Compound & Space group & Case & Method & Remark & Highest phonon wavenumber at q = 0 (without LO–TO splitting) [cm-1] & measured \\
\hline
Sc2PdAg & P4/mmm & - & BEEF-vdW & without LO-TO splitting & 226 & - \\
Ti2SiMoC4 & P3m1 & - & MACE-MPA-0 (machine-learned potential) & without LO-TO splitting & 659 & - \\
rock-salt KI & - & - & optB88-vdW & without LO-TO splitting & 108 & KI (Fm-3m): highest zone-centre phonon 101 cm⁻¹ (film, far-infrared transmission) \\
ZnGe(PO$_4$)$_2$ & C2/m, no. 12 & - & r2SCAN meta-GGA & without LO-TO splitting & 1201 & - \\
SrIn$_2$TiF$_8$ (strontium indium titanium fluoride) & P2/m, no. 10 & - & r²SCAN+U+rVV10 & has imaginary modes; without LO-TO splitting & 599 & - \\
Co$_4$HfNbSi$_4$ (cobalt hafnium niobium silicide) & Cmmm, no. 65 & +2.4% uniaxial strain along [100], other dimensions held & MACE-MPA-0 (machine-learned potential) & without LO-TO splitting & 471 & - \\
InAlS2 & Pnma & - & GGA-PBEsol & without LO-TO splitting & 549 & - \\
SrNiPdGeSi & Pma2, no. 28 & - & MACE-MPA-0 (machine-learned potential) & without LO-TO splitting & 266 & - \\
KPrTe$_4$ (potassium praseodymium telluride) & P4/nbm, no. 125 & - & r²SCAN+rVV10 & without LO-TO splitting & 181 & - \\
SrAcGaO$_4$ (strontium actinium gallium oxide) & I4mm, no. 107 & - & r²SCAN+D3(BJ) & without LO-TO splitting & 635 & - \\
pyrite-type SnO2 & Pa-3 & - & r2SCAN meta-GGA & without LO-TO splitting & 656 & SnO2 (rutile, P42/mnm): highest zone-centre phonon 777 cm⁻¹ (single crystal, B2g mode) \\
Zr$_3$C$_2$ (zirconium carbide) & P$\bar{3}$m1, no. 164 & - & vdW-DF2 & without LO-TO splitting & 512 & - \\
Ca$_2$As (calcium arsenide) & I4/mmm, no. 139 & - & r²SCAN+rVV10 & without LO-TO splitting & 248 & - \\
Ba2MgZnAs4 & I-4m2 & - & r²SCAN+rVV10 & has imaginary modes; without LO-TO splitting & 316 & - \\
AlCr3VS8 & R3m & - & r2SCAN meta-GGA & without LO-TO splitting & 438 & - \\
AuIrS$_2$ (gold iridium sulfide) & P6$_3$/mmc, no. 194 & - & r2SCAN meta-GGA & without LO-TO splitting & 457 & - \\